ZnLiAs (F$\bar{4}$3m), on the lattice of LiZnP; HSE06@PBE; computed lowest direct band-gap energy E$_{dir}$ 2.221 eV; vs observed: unstrained ZnLiAs (F-43m): band gap = 1.51 eV (300 K, optical absorption edge)
D022 Al$_{3}$Ti; GGA-PBE; softest optical mode frequency at q = 0 (negative if unstable) 193.3 cm^-1
TlPaO4 (R-3m); DD-r2SCANH with spin-orbit coupling; computed E$_{g}$ 3.08 eV
ZrHfGe$_{2}$O$_{8}$ (I$\bar{4}$), -3% biaxial strain in the (001) plane; GGA-PBEsol; harmonic mean of the directional hole effective masses 1.418 m₀; strain energy 29.32 meV per atom; average in-plane stress (tensile positive) -15.46 GPa
TiMoC (I-4m2); r²SCAN (remark: doubtful); ρλ along the c-axis 15.44 10⁻¹⁶ Ω m²
ordered K$_{0.2}$Na$_{0.8}$Cl (R$\bar{3}$m); r2SCAN+rVV10; mass density 2.21 g/cm3; signed distance to the hull of all other phases (positive above) 11 meV per atom; crystal binding energy relative to isolated atoms 3.37 eV atom⁻¹
As$_{2}$OS$_{2}$ (Cm); HSE06; computed E$_{g}$ 2.67 eV
ordered Cs$_{0.5}$Li$_{0.5}$Br (P4/nmm); r²SCAN; mean atomic volume 33.4 Å3/atom
CeB$_{2}$C (R$\bar{3}$m); r²SCAN; mass density 6.06 g/cm3; signed distance to the hull of all other phases (positive above) -29 meV per atom; crystal binding energy relative to isolated atoms 6.59 eV atom⁻¹; density of states at the Fermi level 0.54 per eV per atom
La2Ni3As4 (P-4m2); r²SCAN; mass density 7.45 g/cm3; signed distance to the hull of all other phases (positive above) 25 meV per atom; crystal binding energy relative to isolated atoms 4.66 eV atom⁻¹; density of states at the Fermi level 0.42 per eV per atom
VBiCa$_{3}$O$_{7}$ (I4mm); PET-OMat-S (machine-learned potential) (remark: without LO-TO splitting); top zone-centre optical mode 681 cm^-1
Ni$_{5}$Pd$_{2}$ (C2/m), (100) slab, 8.0 Å film; LDA; electronic DOS in a window of about ±0.2 eV centered on the Fermi energy 1.832 states/eV per atom; spin polarization near E$_{F}$ -78.39 %; largest local magnetic moment (spin contribution) 0.818 μB
Rb2KAu7 (P3m1); r²SCAN; mass density 9.96 g/cm3; signed distance to the hull of all other phases (positive above) 40 meV per atom; crystal binding energy relative to isolated atoms 2.91 eV atom⁻¹; density of states at the Fermi level 0.27 per eV per atom
Fe$_{3}$TlTe$_{3}$ (P6$_{3}$/m); GGA-PBE; total magnetic moment per atom 0.88 μB/atom
Li5Hg3 (P4/mmm); r²SCAN; flat-surface solar absorptance 14 %; negative of the ratio of the real to the imaginary part of the permittivity at 633 nm 2.79; 633 nm reflectivity 87 %; visible light transmittance of a film 10 nm thick 39 %; reflectivity difference ΔR between polarisations at λ = 633 nm 0 points; ratio of the two largest principal plasma energies (smaller/larger) 1
YbVO3 (Pnma); r2SCAN+U; maximum local moment m$_{max}$ 1.42 μB; saturation magnetization 0.21 T; magnitude of the spin polarisation of the Fermi-level density of states 100 %; vs observed: ordered moment = 1.2 μB (distorted perovskite, for V, 4.2 K, neutron diffraction)
In$_{8}$Co$_{16}$Zr$_{7}$Sc (R3m); r²SCAN (remark: the magnetic order is undecided); maximum local moment m$_{max}$ 2.07 μB; saturation magnetization 0.00 T; magnitude of the spin polarisation of the Fermi-level density of states 0.0 %; energy advantage of parallel spin alignment over the best alternative arrangement -32 meV per magnetic atom
RbGeBr$_{3}$ (R3m); r2SCAN+rVV10; static relative permittivity 22.6
rock salt NaBr (Fm$\bar{3}$m); GGA-PBEsol; bulk modulus K 22 GPa; vs observed: bulk modulus = 19.47 GPa (298 K, isothermal)
MnLi$_{2}$O$_{3}$ (P31m); r2SCAN+U; mass density 3.63 g/cm3; vs observed: MnLi2O3 (monoclinic, C2/m): density = 3.9 g/cm³
SnNb$_{12}$Ge$_{2}$Te (Fm$\bar{3}$); r²SCAN; mean atomic volume 17.8 Å3/atom
HfVNbN3 (I4mm); r²SCAN; mass density 9.536 g/cm3; average nearest-neighbor distance ⟨d$_{NN}$⟩ 2.107 Å; lattice constant a 3.083 Å; unit cell dimension c 13.35 Å; ⟨d$_{NN}$⟩ (V site, 6-fold coordination) 2.208 Å
rock-salt BaS (Fm-3m); GGA-PBE; bulk modulus K 42 GPa; vs observed: bulk modulus = 55.1 GPa (diamond-anvil powder XRD)
hcp Cd (P63/mmc), at 1 GPa; PBE+D4 (remark: without LO-TO splitting); top zone-centre optical mode 125 cm^-1
GaLiCs$_{2}$I$_{6}$ (P4/mmm); MACE-MPA-0 (machine-learned potential); arithmetic mean of the Voigt and Reuss shear moduli 4.39 GPa; Young's modulus E in the Hill approximation 10.83 GPa; elastic modulus C$_{11}$ 26.38 GPa; elastic modulus C$_{12}$ 5.66 GPa; elastic modulus C$_{13}$ 4.10 GPa; elastic modulus C$_{33}$ 4.15 GPa
PtRaSi (P2$_{1}$/c); r²SCAN; mass density 9.11 g/cm3; signed distance to the hull of all other phases (positive above) 62 meV per atom; crystal binding energy relative to isolated atoms 4.82 eV atom⁻¹; density of states at the Fermi level 0.39 per eV per atom
TaTlS$_{2}$ (P6$_{3}$/mmc); GGA-PBEsol; mass density 9.34 g/cm3; density of states at the Fermi level 0.37 per eV per atom
WC-type TaN, at 3 GPa; GGA-PBE; electronic DOS in a window of about ±0.2 eV centered on the Fermi energy 0.034 states/eV per atom
Ca$_{2}$PCl (R$\bar{3}$m); PET-OMat-S (machine-learned potential) (remark: without LO-TO splitting); top zone-centre optical mode 266 cm^-1
ordered Mg$_{0.8}$Zn$_{0.2}$O (Immm); HSE06@PBE; computed E$_{g}$ 5.22 eV
Pd$_{3}$Na$_{2}$S$_{4}$ (Immm); r²SCAN; mean atomic volume 18.6 Å3/atom
Pt$_{2}$AcGe$_{2}$ (I4/mmm); r²SCAN; mass density 12.23 g/cm3; crystal binding energy relative to isolated atoms 5.48 eV atom⁻¹; density of states at the Fermi level 0.375 per eV per atom